DFT results

Task: estimate the r2SCAN+rVV10 result for La6Ge3SeS2 (space group C2/m).
Answer: wavelength of the dip in R(λ) 530 nm and R at the reflectance dip 28 %

Task: estimate the LDA result for ST12 Ge (+3% (100) biaxial strain).
Answer: volume per atom 21.2 Å^3/atom
In the lab, unstrained Ge (P43212) shows a volume of 20.45 Å³/atom (diffraction).

Task: estimate the r²SCAN result for Ag2AuSn (space group I-4m2).
Answer: electric field gradient Vzz at Sn 4.21 ×10²¹ V/m² and quadrupole asymmetry parameter for tin 0.00

Task: estimate the r²SCAN result for K2CeTeO6 (space group Fm-3m).
Answer: E above hull 0.0 meV atom⁻¹, atomization energy per atom 4.75 eV per atom, density 5.08 g/cc and E_form (SOC) -2.242 eV per atom

Task: estimate the r2SCAN with HSE06 band edges result for K on Ba's site in BaGeOF4 (space group Pbcm) (remark: further charges may be stable).
Answer: N_unpaired (q = 0) 1 and N_unpaired (q = -1) 0.00

Q: What does r²SCAN give for CaPdIn3 (space group I4mm)?
A: The modulus of rigidity is 17.2 GPa, the Young modulus is 47.1 GPa, the Poisson ratio is 0.37, the density is 6.65 g/cc, the bulk modulus of elasticity is 58.8 GPa and the universal anisotropy index A^U is 0.54.

Q: What does vdW-DF-C09 give for CsBaSb (space group P6_3/mmc)?
A: The average electron effective mass is 0.22 m₀.

Q: What does r²SCAN give for Co2NbSi (space group P21/m)?
A: The density is 7.83 g/cc, the ΔE vs. competing phases is 74 meV atom⁻¹, the atomization energy per atom is 5.58 eV per atom and the DOS at the Fermi level is 0.47 per eV per atom.

Q: What does r²SCAN give for ZrMoFe4 (space group F-43m)?
A: The magnetisation μ0M is 1.35 T and the spin polarization P at the Fermi energy is 37 %.

Q: What does GGA-PBEsol give for Sr2PoS (space group P4/mmm)?
A: The highest zone-center phonon frequency of the computed cell is 164.1 cm-1 and the mixing enthalpy with respect to Fm-3m SrPo and Fm-3m SrS is 147.7 meV atom⁻¹.

Task: estimate the r2SCAN+rVV10 result for AuSnF6 (space group P-1).
Answer: TN 8.2 K, mean-field critical temperature 14 K, asymptotic Curie temperature -12 K, magnon energy bandwidth 8.1 meV, maximum magnon velocity 5.3 km s⁻¹ and smallest spin wave velocity 1.0 km s⁻¹

Q: What does r²SCAN give for 121Sb Mössbauer spectroscopy of Ti3V2Sb(PO4)6 (space group R3)?
A: The δIS (Sb, rel. to InSb) is -10.14 mm/s, the Sb Mössbauer quadrupole coupling constant e²qQ is 1.14 mm/s, the electric field gradient Vzz at Sb is -2.59 ×10²¹ V/m² and the quadrupole asymmetry parameter for antimony is 0.00.